Simulation summary

compound; space group; system; method; remark; result; measured
CsSr2Cl5; Immm; at 300 K; r2SCAN+rVV10; -; "phonon frequency below which 50% of the heat is carried 43 cm^-1; phonon frequency below which 90% of the heat is carried 149 cm^-1"; -
Ag2SnSe3; Imm2; N incorporated on the Se sublattice, 2b lattice site, (x, y, z) = (0, 0.5, 0.27), growth limit where this defect forms most easily; r2SCAN+rVV10 with HSE06 band edges; -; "formation energy in the 0 charge state with the Fermi level at the valence band maximum 3.22 eV; formation energy in the -1 charge state with the Fermi level at the valence band maximum 3.30 eV"; -
Ti4V3(11-20) slab; R-3m; -; r²SCAN; -; specific surface energy 2.03 J m⁻²; -
EuHg3; P63/mmc; -; r2SCAN+U; -; average on-site plus induced spin moment μ_s per Eu 7.34 μ_B; -
Ba4SrTe5; R-3m; -; HSE06 with spin–orbit coupling; -; undoped electrical conductivity over relaxation time at 900 K 2.8e-05 ×10¹⁸ per Ω m s; -
SrBi2S4; Pnma; -; r2SCAN+rVV10; -; "energy above the convex hull 1 meV atom⁻¹; cohesive energy 3.81 eV/atom; calculated density 5.86 g/cm³; formation enthalpy with spin-orbit coupling -0.948 eV/atom"; -
ZnAl3; Pm-3m; -; r²SCAN; -; "reflectivity (450 nm) 88 %; reflectivity (550 nm) 86 %; reflectivity (633 nm) 81 %; reflectivity (650 nm) 79 %"; -
PbHfO3; R3c; -; r2SCAN+rVV10; -; heat of formation -2.82 eV/atom; -
Al5P3As2; Cm; at 2 GPa; r²SCAN; -; "lowest ω_opt(Γ) (< 0 if imaginary) 92.89 cm^-1; one-third of the trace of the high-frequency dielectric tensor 7.640; zero-frequency electronic refractive index (directional average) 2.764"; -
Hf5Zn; P4/mmm; -; r²SCAN; -; "reflectivity (450 nm) 48 %; reflectivity (550 nm) 52 %; reflectivity (633 nm) 52 %; reflectivity (650 nm) 53 %"; -
Zr2Mo3Co; P63/mmc; -; r²SCAN; -; magnetization M 0.00 μB per atom; -
SnGe5SeTe5; Cm; -; r²SCAN; -; theoretical bandgap energy 0.56 eV; -
KLiBaCl4; P21/m; -; r2SCAN+rVV10; -; "energy above the convex hull 40 meV atom⁻¹; cohesive energy 3.95 eV/atom; calculated density 2.92 g/cm³"; -
Ba3SrMo4O16; P1; -; r²SCAN; -; "Kurtz–Perry effective second-harmonic generation coefficient d_KP 0.17 pm/V; maximum second-order NLO coefficient d for co-polarized fundamental and SH waves 0.25 pm/V; Miller's delta 0.012 pm/V"; -
ZrVCo; Imma; -; r²SCAN; -; magnetization M 0.00 μB per atom; -
ZrCr6Ge6; Amm2; -; r²SCAN; -; "normalized volume derivative of the magnetic moment, (V/M)(dM/dV) 2.24; bulk modulus (K) 85.4 GPa"; -
Sc4ZrZn; P4/mmm; -; r²SCAN; metallic, and in good metals electrons carry most of the heat; "electronic heat conductivity λ_e at 300 K by the Wiedemann–Franz–Lorenz law 8.5 W/(m·K); Pugh ratio (K/G) 1.65; longitudinal sound velocity 5.35 km s⁻¹; v_t 3.10 km s⁻¹; average acoustic velocity 3.44 km s⁻¹; T_Debye 362 K; κ_min 0.80 W/(m·K)"; -
beta-LiVO(AsO4); -; -; r2SCAN+U; -; magnetization M 0.00 μB per atom; -
ZnV2O6; C2; -; DD-RSH-CAM; doubtful: this method may have relaxed the cell to another structure than the given one; theoretical bandgap energy 5.60 eV; optical gap = 2.09 eV (from a Tauc plot for an indirect gap, at an unstated temperature, by diffuse reflectance, on a powder)
FeNi4Rh4; I4/mmm; -; r²SCAN; -; "3d orbital population per Fe atom (occupied states) 6.5; band center ε_3d − E_F of occupied Fe states -3.34 eV; 3d orbital population per Ni atom (occupied states) 8.8; band center ε_3d − E_F of occupied Ni states -2.08 eV; 4d orbital population per Rh atom (occupied states) 8.3; band center ε_4d − E_F of occupied Rh states -3.03 eV"; -
NaCuIn2Te4; I-4; -; r2SCAN+rVV10; -; heat of formation -0.48 eV/atom; -
Cs3TlU2Se6; C2/m; -; r2SCAN+rVV10; -; electron effective mass m_e* along the b direction 14 m_e; -
In2Se2S; C2/m; -; r2SCAN+rVV10; -; "in-plane m_e* 0.16 m_e; density of states effective mass for electrons 0.16 m_e; effective DOS N_c (T = 300 K) 1.6e+18 cm⁻³; energy offset of the second conduction band from the first 0.23 eV; valence-band hole effective mass 0.83 m_e; intralayer hole effective mass 1.4 m_e"; -
ordered Zr0.5Ti0.5In; P4/mmm; -; r²SCAN; -; "imaginary dielectric function ε_2 (interband only) at 0.5 eV 47; imaginary dielectric function ε_2 (interband only) at 0.75 eV 38; imaginary dielectric function ε_2 (interband only) at 1 eV 30; imaginary dielectric function ε_2 (interband only) at 1.25 eV 28; imaginary dielectric function ε_2 (interband only) at 1.5 eV 22; imaginary dielectric function ε_2 (interband only) at 2 eV 16"; -
C2/c Ba2ZnO3(001) on Fm-3m NiO(100); -; -; r2SCAN+rVV10 with HSE06 band edges; -; "barrier height for holes going from Ba2ZnO3 to NiO -0.26 eV; barrier height for electrons going from NiO to Ba2ZnO3 -0.41 eV"; -
InVO(PO4); P-1; -; r2SCAN+U; -; "energy above the convex hull 0.0 meV atom⁻¹; calculated density 4.93 g/cm³"; -
beta-Si3N4; P63/m; O on N's site next to a vacancy of N; PBE0; "O_N–v_N(-2) has rearranged away from the named sites; the host may rearrange around O_N–v_N(-3)"; (2-/3-) thermodynamic transition level above the valence band edge 5.51 eV; -
RbAs; P212121; -; r2SCAN+rVV10; -; "energy above the convex hull 0.0 meV atom⁻¹; cohesive energy 2.52 eV/atom; calculated density 3.94 g/cm³"; -
C24H26Cl2CoN4O16; P-1; -; r2SCAN+rVV10; -; magnetization M 0.04 μB per atom; -
CsSrBO3; P213; temperature: 300; Boltzmann equation in PET-MAD, on a structure that the potential relaxed and DFT didn't; -; average phonon linewidth-to-frequency ratio at 300 K from the Boltzmann transport equation with a machine-learned interatomic potential 16.54 %; -
LaB5O9; P21/c; -; r²SCAN; -; "rms vibrational amplitude of O in the a direction at 298 K 0.083 Å; b-axis RMS displacement of O at 298 K 0.084 Å; root mean square atomic displacement (O, ∥ c, 298 K) 0.082 Å"; -
CaGaNpCl6; P-31c; -; r2SCAN+U; -; saturation magnetization 0.17 T; -